First-principles data

- tetragonal NbV3Mo2 in No. 123: r²SCAN (remark: metallic, and in good metals electrons carry most of the heat) bulk over shear modulus 6.24, longitudinal sound speed 5.59 km/s, transverse sound speed 2.03 km/s, mean sound speed 2.31 km/s, Debye temperature 280 K, minimum lattice thermal conductivity 0.89 W/(m K)
- monoclinic Tl2Se5 in No. 12: r2SCAN+rVV10 energy above hull 19 meV/atom, cohesive energy 2.80 eV/atom, density 6.91 g/cm³, formation energy with spin-orbit coupling -0.151 eV/atom
- hexagonal TaCrGaC in No. 186: r²SCAN field gradient Vzz (Ta) 7.66 ×10²¹ V/m², field gradient's asymmetry (Ta) 0.00, quadrupole coupling size (Ta) 587 MHz, highest NQR line (Ta) 126 MHz, field gradient Vzz (Cr) 0.76 ×10²¹ V/m², field gradient's asymmetry (Cr) 0.00
- Heusler Ni2TaAl: PBEsol density 10.42 g/cm³, energy above competing phases 17 meV/atom, states at Fermi level 0.54 per eV per atom
- titanium diboride/boron phosphide (001): r2SCAN with HSE06 band edges (remark: this method failed a lab check: a barrier's change between two contacts on one III–V crystal; this method failed a lab check: a barrier's change between two nitrides or other such compounds on Si or Ge) electron barrier 0.92 eV, hole barrier 1.03 eV
- orthorhombic LaCu3Al2 in No. 65: r²SCAN states at the Fermi level per eV per atom of its element (La 5d) 0.72, states at the Fermi level per eV per atom of its element (La 4f) 0.090, states at the Fermi level per eV per atom of its element (Cu 3d) 0.098, states at the Fermi level per eV per atom of its element (Al 3p) 0.46
- orthorhombic TiAl5 in No. 65: r²SCAN electrons per atom (filled shells, Ti 3d) 3.2, band centre from the Fermi level (filled shells, Ti 3d) -1.96 eV, electrons per atom (filled shells, Al 3p) 2.1, band centre from the Fermi level (filled shells, Al 3p) -4.29 eV
- monoclinic TlAgCd2Se4 in No. 8: r²SCAN magnetic moment 0.00 μB per atom
- tetragonal Cd4MnTe5 in No. 82: r2SCAN+rVV10 shifted to the HSE06 gap calculated onset above band gap 0.03 eV, onset of direct absorption at 10 per μm 2.83 eV, direct absorption at 589 nm 3.2 per μm, efficiency of an ideal solar cell 0.5 μm thick by direct absorption 23.1 %
- CdPo in F-43m: HSE06+D3 volume 36.4 Å³ per atom; vs experiment: volume 37.01 Å³/atom (diffraction)
- monoclinic Sc3MgN in No. 11: r²SCAN elastic constant (C46) -15.4 GPa
- cubic Pd3Ge in No. 221: r²SCAN interband ε2 (3 eV) 15, interband ε2 (5 eV) 6.6
- orthorhombic LiPdRhO4 in No. 74: r²SCAN distance to the next valence band 0.15 eV
- orthorhombic BaVO2(SeO3)F in No. 61: HSE06 calculated least direct gap 4.57 eV, calculated band gap with spin-orbit coupling 4.57 eV
- monoclinic C7H12AlBCl6N2 in No. 4: HSE06 calculated least direct gap 3.89 eV, calculated band gap with spin-orbit coupling 3.89 eV
- monoclinic CsK2CeBr8 in No. 10: r2SCAN+rVV10 interband ε2 (3 eV) 0.83, interband ε2 (5 eV) 1.3
- rhombohedral CaSc2TiO6 in No. 146, Sc antisite on the Ca site (ScCa): r2SCAN with HSE06 band edges (remark: further charges may be stable; Its formation energy is below zero at every Fermi level, so either the crystal takes up this defect in bulk, or a competing phase that would limit it isn't listed) emission width at 300 K (hole capture at charge 0) 0.65 eV
- NiAs-type NbS in P63/mmc, +2% uniaxial strain along [1-100], other dimensions held: HSE06 calculated band gap 0.00 eV
- rhombohedral LaNiO3 in No. 167, uniaxial strain ∥ [1-100]: +1.2%: r2SCAN+SOC energy relative to the unstrained cell 0.416 meV/atom, uniaxial stress, positive in tension 1.670 GPa
- Li10SiP2Se12 in P42mc, +1% uniaxial strain along [100]: r2SCAN+D3(BJ) calculated band gap 1.75 eV
- monoclinic Rb3ZrTe3 in No. 12: r2SCAN+rVV10 field gradient Vzz (Zr) -10.0 ×10²¹ V/m², field gradient's asymmetry (Zr) 0.61, quadrupole coupling size (Zr) 42.6 MHz, highest NQR line (Zr) 12.0 MHz
- glassy GeAsTe (atomic ratio Ge:As:Te = 29:40:31): r2SCAN with HSE06's shift (remark: a learned potential made the glass) refractive index at 1550 nm 4.507
- tetragonal Hf3Ru2Ir in No. 123: r²SCAN elastic constant (C11) 318 GPa, elastic constant (C12) 177 GPa, elastic constant (C13) 138 GPa, elastic constant (C33) 367 GPa, elastic constant (C44) 82.3 GPa, elastic constant (C66) 86.5 GPa
- orthorhombic Zr4Ga3Ge in No. 25: r²SCAN field gradient Vzz (Ge) -4.14 ×10²¹ V/m², field gradient's asymmetry (Ge) 0.06, quadrupole coupling size (Ge) 19.6 MHz, highest NQR line (Ge) 3.27 MHz